{"compound": "Y5Ti3N8", "space_group": "R-3m", "method": "DFT-PBEsol", "density of electronic states g(E) within roughly 0.4 eV on either side of the Fermi level [states/eV per atom]": 0.268}
{"compound": "Li1 O8 V3", "space_group": "P21/m", "method": "AM05", "mean atomic volume [Å³ per atom]": 12, "expt.": "volume 11.48 Å³/atom (diffraction)"}